Computed values

Calculations on hexagonal C<sub>2</sub>Sc<sub>4</sub>SeTe [P-6m2, hexagonal] with r²SCAN yield a resistivity times mean free path along worst axis of 518 ×10⁻¹⁶ Ω m².
Calculations on tetragonal Cu<sub>3</sub>Te<sub>2</sub> [P4mm, tetragonal] with r²SCAN yield a permittivity at 633 nm (ε1) of 7.4 and a permittivity at 633 nm (ε2) of 2.1.
Calculations on orthorhombic InNOZn [Pca2<sub>1</sub>, orthorhombic] with r²SCAN yield a rms displacement at 298 K (O, a) of 0.080 Å, a rms displacement at 298 K (O, b) of 0.080 Å, a rms displacement at 298 K (O, c) of 0.083 Å, a rms displacement at 298 K (N, a) of 0.080 Å, a rms displacement at 298 K (N, b) of 0.078 Å and a rms displacement at 298 K (N, c) of 0.084 Å.
Calculations on the (20-1) surface of Zr4Cu2In5 [C2/m] with r²SCAN yield a work function of 4.27 eV.
Calculations on Ti at the Ta position (Ti<sub>Ta</sub>) in orthorhombic Pd<sub>3</sub>Se<sub>8</sub>Ta<sub>2</sub> [Pbam, orthorhombic] (in the growth environment that most promotes this defect) with r2SCAN with HSE06 band edges yield a formation energy with Fermi level in mid gap of 0.29 eV.
With HSE06+SOC, we obtain for mobile holes (h⁺) in monoclinic ordered Cs<sub>0.5</sub>Li<sub>0.5</sub>F [C2/c, monoclinic] (remark: The holes are so heavy that they may hop rather than move in bands, which the calculation assumes) a highest power factor over relaxation time (600 K) of 15 ×10¹⁰ W/(m K² s).
With r²SCAN, we obtain for tetragonal PdPtZr<sub>4</sub> [P4/mcc, tetragonal] an absorption of a small sphere in water (400 to 700 nm) of 16 μm²/μm³ and an absorption of a small sphere in water (700 to 1350 nm) of 4.1 μm²/μm³.
With HSE, we obtain for ScV3O9 [C2/c] a calculated band gap of 4.11 eV.
Calculations on a neutral Mg vacancy in SrMgZnGe2 [I-4m2] (25-atom cell, from the pure elements) with PET-OMat-S (machine-learned potential) yield a formation energy of 0.64 eV.
With MACE-MPA-0 (machine-learned potential), we obtain for monoclinic gallium antimonate [P2/c, monoclinic] a lowest optical phonon at the zone centre (negative if imaginary) of 148.3 cm⁻¹.
With r²SCAN, we obtain for tetragonal Ba<sub>2</sub>O<sub>4</sub>Po [I4/mmm, tetragonal] a formation energy of -2.19 eV per atom.
Calculations on cubic Mg<sub>6</sub>S<sub>8</sub>Zr [Fm-3m, cubic] with r²SCAN yield an energy above hull of 17 meV/atom, a cohesive energy of 4.32 eV/atom and a density of 2.88 g/cm³.
Calculations on CsBa(CO3)F [P-6m2] with HSE yield a calculated band gap of 5.90 eV.
Calculations on Rb5AgAs2 [P63/mmc] with r2SCAN+rVV10 (remark: elastically unstable) yield a density of 3.74 g/cm³.
Calculations on orthorhombic dicalcium stannate [Pbam, orthorhombic] (biaxially strained by +1.5% in the (010) plane) with LAK yield a volume of 13.5 Å³ per atom. Experiment gives unstrained Ca2SnO4 (Pbam) a volume of 13.02 Å³/atom (diffraction).
Calculations on orthorhombic Nb<sub>5</sub>Zr [Cmmm, orthorhombic] with r²SCAN yield an absorption of a small sphere in water (400 to 700 nm) of 15 μm²/μm³ and an absorption of a small sphere in water (700 to 1350 nm) of 3.7 μm²/μm³.
With r2SCAN+SOC, we obtain for orthorhombic CuScSe<sub>4</sub>Zr [Imma, orthorhombic] (remark: The undoped crystal's own electrons and holes change the coefficient by 10 μV/K or more up to 10¹⁹ per cm³ at 300 K, up to 10²⁰ at 600 K and up to 10²⁰ at 900 K, and the second set's often at heavier doping and lower temperature too. Those values, of which some even have their sign reversed, hang on the overlap, and on giving electrons and holes the same relaxation time. r2SCAN can close a real gap. HSE06 gives these bands a gap of 0.31 eV) a undoped Seebeck coefficient (300 K) of -16 μV/K, a undoped Seebeck coefficient (600 K) of -1 μV/K and a undoped Seebeck coefficient (900 K) of 2 μV/K.
With r²SCAN, we obtain for monoclinic C<sub>3</sub>Cr<sub>2</sub>Er<sub>2</sub> [C2/m, monoclinic] a shear modulus of 83 GPa and a Young's modulus of 212 GPa.
With r²SCAN, we obtain for monoclinic Al<sub>3</sub>MgPt [P2<sub>1</sub>/m, monoclinic] a states at the Fermi level per eV per atom of its element (Pt 5d) of 0.18 and a states at the Fermi level per eV per atom of its element (Al 3p) of 0.37.
Calculations on monoclinic MoO<sub>8</sub>Sb<sub>2</sub> [P2/c, monoclinic] with HSE yield a calculated least direct gap of 3.41 eV.
Calculations on the (010) surface plane of orthorhombic Ca<sub>2</sub>CdPt<sub>2</sub> [Immm, orthorhombic] (slab thickness = 11.6 Å) with r²SCAN yield a density of states within about 0.2 eV of the Fermi level of 0.346 states/eV per atom.
With r²SCAN, we obtain for orthorhombic BPdPt<sub>2</sub> [Imma, orthorhombic] an interband ε2 (3 eV) of 13 and an interband ε2 (5 eV) of 8.0.
Calculations on cubic BaCa<sub>3</sub>Ir [Pm-3m, cubic] with r²SCAN yield a net magnetic moment of 0.00 μB per atom.
With AFQMC on cohesion (with the RPA's size correction), we obtain for alpha-TeO2 [P41212] a cohesive energy by AFQMC of 3.66 eV per atom and a share of the cohesive energy that comes from correlation of 69 %. Experimentally, TeO2 (P41212) has a cohesive energy of 241.8 kcal/mol.